DFT results

We ran r²SCANh on strontium calcium titanium oxide (SrCa₂₃Ti₄O₃₂) (Cmmm, No. 65) and found that its calculated band gap is 4.88 eV.

When sodalite-type Mg₄P₆N₁₂S (at a temperature of 300 K) is calculated with r2SCAN, the median group velocity of heat-carrying phonons is 4.7 km/s.

We ran SCAN+rVV10 on barium aluminum oxide (BaAl₂O₄) (Ama2, No. 40) and found that its volume is 14.7 Å³ per atom. In the lab, BaAl2O4 (P6322) shows a volume of 14.88 Å³/atom (diffraction).

When K3Si2C12 (P-3m1) is calculated with r2SCAN, the volume is 14.9 Å³ per atom.

We ran r2SCAN on yttrium nickel boride (YNi₃B₂) (P6/mmm, No. 191) and found that its real permittivity ε′ at 633 nm is -4.7 and its dielectric loss factor ε″ at 633 nm wavelength is 13.

When cobalt manganese sulfide (CoMn₂S₄) (Fd3̄m, No. 227) is calculated with HSE06, the calculated spin-resolved band gap (one channel) is 1.93 eV.

When Ba₂GaAsO (P2₁/m, No. 11) is calculated with r²SCAN and r²SCAN+rVV10, the highest longitudinal-optic (LO) polar mode frequency is 537 cm⁻¹.

When rock-salt CaO (Fm-3m) (-0.8% biaxial strain in the (111) plane) is calculated with r2SCAN, the volume is 13.6 Å³ per atom. Measurements on unstrained CaO (Fm-3m) find a volume of 13.94 Å³/atom (298 K, diffraction).

We ran r2SCAN on HoErAg2Se4 (Cmm2) and found that its energy offset between the first and second valence bands is 0.39 eV.

We ran r²SCAN+U on actinium iron oxide (AcFeO₃) (R3̄c, No. 167) and found that its calculated density is 8.66 g cm⁻³ and its formation energy with respect to competing phases is -118 meV atom⁻¹.

We ran HSE06 on As(Ge) in amorphous Ge₀.₃₃₃₃O₀.₆₆₆₇ (site-averaged) (remark: this method failed its lab check; a learned potential made the glass) and found that its E(1+/0) - E_VBM is 3.98 eV, its E_CBM - E(1+/0) is 1.25 eV, its E(0/1−) - E_VBM is 3.02 eV, its E_CBM - E(0/1−) is 2.21 eV, its E(1+/1−) - E_VBM is 3.50 eV and its E_CBM - E(1+/1−) is 1.73 eV.

When monoclinic NbAs₂ (201̄) deposited on tetragonal InGaP₂ (100) [zincblende (110)] is calculated with r²SCAN+rVV10, the shortest film–substrate distance is 2.29 Å and the interface dipole barrier is 0.53 eV.

We ran r²SCAN+D4 on GeSb₂Te₄ (R3m, No. 160) and found that its energy barrier for interlayer sliding is 2.27 meV/Å² and its barrier height for layer gliding (at the higher-barrier gap where there are two) is 2.27 meV/Å².

We ran r2SCAN on Ru4Ir3 (P63/m) and found that its formation enthalpy is -0.04 eV atom⁻¹.

We ran r2SCAN on titanium molybdenum silicide (TiMoSi₄) (F222, No. 22) (spin-orbit: if heavy) and found that its 300 K resistivity of 8-nm-wide square nanowires from r2SCAN, corrected for spin-orbit interaction where applicable is 41.6 micro-ohm cm.

When intermetallic LaAu₂In₃ (C2/m, No. 12) is calculated with r2SCAN, the volume is 24.2 Å³ per atom.

We ran r2SCAN on TaB3 (C2/m) and found that its reflectivity (450 nm) is 48 %, its reflectivity (550 nm) is 53 %, its reflectivity (633 nm) is 56 % and its reflectivity (650 nm) is 57 %.

We ran LDA on the (001) surface of Pd2B (Pnnm) (7.8 Å film) and found that its vacuum work function is 5.33 eV.

We ran r2SCAN on potassium thallium magnesium fluoride (KTlMg₂F₆) (P4/mmm, No. 123) and found that its in-plane electron effective mass m*ab is 0.46 m_e.

When magnesium indium iridium oxide (Mg₂InIrO₆) (R3, No. 146) is calculated with r2SCAN, the in-plane electron effective mass m*ab is 5.5 m_e and the electron effective mass along [001] is 2.8 m_e.

When K₃LiSiO₄ (P2₁/c, No. 14) is calculated with r2SCAN, the distance between the nearest silicon and oxygen atoms is 1.64 Å, the distance between the nearest lithium and oxygen atoms is 1.95 Å and the distance between the nearest potassium and oxygen atoms is 2.61 Å.

When the Al(Ga)-N(O) complex in indium gallium zinc oxide (InGaZnO₄) (P2/m, No. 10) (chemically ordered alloy) is calculated with HSE06 (remark: Al_Ga–N_O(+5) may not be converged; N_O(+5) may not be converged), the binding energy (positive = bound) for Fermi energy at the valence band edge is -0.06 eV.

When orthorhombic CaZrO₃ (Pnma, No. 62) is calculated with HSE06, the clamped-ion dielectric permittivity ε(∞) is 4.01, the refractive index n is 2.00, the Δn is 0.017, the normal-incidence reflectivity from ε∞ is 0.111 and the electronic polarizability is 7.71 Å³ per formula unit. When it is measured, the refractive index is 2.06 (orthorhombic perovskite, at 589 nm, greatest principal value).

When UB₂O₆ (C2/c, No. 15) is calculated with r²SCAN and r²SCAN+rVV10, the low-frequency dielectric constant is 6.9.